First-principles data

Measurements on undoped ZnGaInO4 (R-3m) find a band gap of 3.27 eV (powder, optical gap).
Task: estimate the hybrid DFT (HSE06) result for Re substituting for In in ZnGaInO<sub>4</sub> in #160 (on 1 of 4 sublattice sites) (remark: doubtful: the moment doesn't fit the electron count, so bands are partly filled on this k-mesh).
Answer: theoretical largest E<sub>g</sub> near the Fermi energy 1.896 eV, theoretical E<sub>gap</sub> (HOMO-LUMO) 0.000 eV, net spin magnetic moment per cell 2.251 μ_B and maximum spin magnetic moment on a single atom 2.106 μ_B

Q: What does DFT (PBEsol) give for SnSrS<sub>2</sub> in #31?
A: The theoretical largest E<sub>g</sub> near the Fermi energy is 0.532 eV and the theoretical E<sub>gap</sub> (HOMO-LUMO) is 0.532 eV.

Q: What does hybrid DFT (HSE06) give for Zn<sub>6</sub>CdSe<sub>7</sub> in #160?
A: The theoretical largest E<sub>g</sub> near the Fermi energy is 1.954 eV and the theoretical E<sub>gap</sub> (HOMO-LUMO) is 1.954 eV.

As measured, ZnO (P63mc) has a band gap of 3.2 eV (bulk).
Task: estimate the hybrid DFT (HSE06) result for wurtzite ZnO in #186.
Answer: theoretical largest E<sub>g</sub> near the Fermi energy 2.511 eV and theoretical E<sub>gap</sub> (HOMO-LUMO) 2.511 eV

Q: What does AM05 give for neutral antisite Se on the Cd sublattice (site 5 of 6) in Cd<sub>8</sub>Se<sub>7</sub>Te in #6 (32-site supercell)?
A: The theoretical largest E<sub>g</sub> near the Fermi energy is 0.543 eV and the theoretical E<sub>gap</sub> (HOMO-LUMO) is 0.543 eV.

Q: What does TM give for AlIn<sub>3</sub>Sb<sub>4</sub> in #8?
A: The theoretical largest E<sub>g</sub> near the Fermi energy is 0.332 eV and the theoretical E<sub>gap</sub> (HOMO-LUMO) is 0.332 eV.

Measurements on undoped CdSiAs2 (chalcopyrite, I-42d) find a band gap of 1.55 eV.
Task: estimate the hybrid DFT (HSE06) result for Ni substituting for Si in chalcopyrite CdSiAs<sub>2</sub> (on 1 of 10 sublattice sites) (remark: doubtful: the run may have ended in a false, metastable or unconverged electronic or spin state).
Answer: theoretical largest E<sub>g</sub> near the Fermi energy 0.744 eV and theoretical E<sub>gap</sub> (HOMO-LUMO) 0.000 eV

Task: estimate the hybrid DFT (HSE06) result for P substituting for O (site 3 of 4) in VBa<sub>2</sub>O<sub>4</sub> in #14 (on 1 of 16 sublattice sites) (remark: doubtful).
Answer: theoretical largest E<sub>g</sub> near the Fermi energy 2.057 eV

Q: What does hybrid DFT (HSE06) give for Pb substituting for In (site 1 of 3) in In<sub>3</sub>Sc<sub>5</sub>N<sub>8</sub> in #160 (on 1 of 9 sublattice sites) (remark: doubtful: the k-mesh, or the interpolation on it, may be too coarse)?
A: The theoretical largest E<sub>g</sub> near the Fermi energy is 1.154 eV.

Experimentally, undoped SnCdP2 (chalcopyrite, I-42d) has a band gap of 1.17 eV.
Q: What does hybrid DFT (HSE06) give for Se substituting for Cd in chalcopyrite SnCdP<sub>2</sub> (with 12.5% selenium)?
A: The theoretical largest E<sub>g</sub> near the Fermi energy is 0.959 eV and the theoretical E<sub>gap</sub> (HOMO-LUMO) is 0.959 eV.

Task: estimate the DD-PBE0 result for a neutral Li vacancy in Li6PO5Cl in F-43m (52-atom cell) (remark: doubtful).
Answer: theoretical largest E<sub>g</sub> near the Fermi energy 4.627 eV

Task: estimate the HSE06+D3(BJ) result for Hf2Sn2S7Se in P3m1.
Answer: theoretical largest E<sub>g</sub> near the Fermi energy 1.510 eV and theoretical E<sub>gap</sub> (HOMO-LUMO) 1.510 eV

Q: What does HSE12s give for LuLiS<sub>2</sub> in #166?
A: The theoretical largest E<sub>g</sub> near the Fermi energy is 3.032 eV and the theoretical E<sub>gap</sub> (HOMO-LUMO) is 3.032 eV.

Q: What does DFT (PBEsol) give for Pt substituting for Hg in Cu2HgSiS4 in Pmn21 (1 in 4)?
A: The theoretical largest E<sub>g</sub> near the Fermi energy is 0.400 eV and the theoretical E<sub>gap</sub> (HOMO-LUMO) is 0.000 eV.

Task: estimate the GAM result for Cu substituting for Sn in InSnAgSe<sub>3</sub> in #63 (on 1 of 6 sublattice sites) (remark: doubtful: it relaxed to a cell whose proportions differ from the given one's by over 8%).
Answer: theoretical largest E<sub>g</sub> near the Fermi energy 1.058 eV and theoretical E<sub>gap</sub> (HOMO-LUMO) 0.000 eV

Q: What does DD-RSH-CAM give for CuBC<sub>4</sub>N<sub>4</sub> in #215?
A: The theoretical largest E<sub>g</sub> near the Fermi energy is 7.297 eV and the theoretical E<sub>gap</sub> (HOMO-LUMO) is 7.297 eV.

In the lab, V2O5 (Pmmn) shows an optical gap of 2.2 eV (orthorhombic, single crystal, optical absorption edge).
Task: estimate the RS-DDH result for alpha-V<sub>2</sub>O<sub>5</sub>.
Answer: theoretical largest E<sub>g</sub> near the Fermi energy 3.769 eV and theoretical E<sub>gap</sub> (HOMO-LUMO) 3.769 eV

Q: What does hybrid DFT (HSE06) give for neutral antisite Ir on the Ge sublattice in half-Heusler IrNbGe (48-site supercell)?
A: The theoretical largest E<sub>g</sub> near the Fermi energy is 0.300 eV, the net spin magnetic moment per cell is 1 μ_B and the maximum spin magnetic moment on a single atom is 0.540 μ_B.

Task: estimate the r²SCAN+rVV10 result for the neutral O vacancy in CoAuO<sub>2</sub> in #166 (28-site supercell).
Answer: theoretical largest E<sub>g</sub> near the Fermi energy 0.721 eV and theoretical E<sub>gap</sub> (HOMO-LUMO) 0.721 eV

Task: estimate the DFT (r2SCAN) result for Pb substituting for In in Ga<sub>2</sub>In<sub>2</sub>PAs<sub>3</sub> in #35 (on 1 of 8 sublattice sites).
Answer: theoretical largest E<sub>g</sub> near the Fermi energy 0.213 eV and theoretical E<sub>gap</sub> (HOMO-LUMO) 0.000 eV

Q: What does WC give for Ga3P2As in Cc?
A: The theoretical largest E<sub>g</sub> near the Fermi energy is 1.305 eV and the theoretical E<sub>gap</sub> (HOMO-LUMO) is 1.305 eV.

Q: What does DFT (PBEsol) give for ScLa<sub>3</sub>O<sub>6</sub> in #38?
A: The theoretical largest E<sub>g</sub> near the Fermi energy is 3.613 eV and the theoretical E<sub>gap</sub> (HOMO-LUMO) is 3.613 eV.

Q: What does PBEsol0 give for TiS in I41md (remark: doubtful)?
A: The theoretical largest E<sub>g</sub> near the Fermi energy is 0.639 eV and the theoretical E<sub>gap</sub> (HOMO-LUMO) is 0.639 eV.

In the lab, undoped V2Zn3O8 (Cmce) shows a band gap of 2.96 eV (powder, UV-vis absorption edge with integrating sphere).
Q: What does DFT (r2SCAN) give for Ti substituting for vanadium in alpha-V<sub>2</sub>Zn<sub>3</sub>O<sub>8</sub> (on 1 of 4 sublattice sites) (remark: doubtful: the moment doesn't fit the electron count, so bands are partly filled on this k-mesh)?
A: The theoretical largest E<sub>g</sub> near the Fermi energy is 2.944 eV and the theoretical E<sub>gap</sub> (HOMO-LUMO) is 0.000 eV.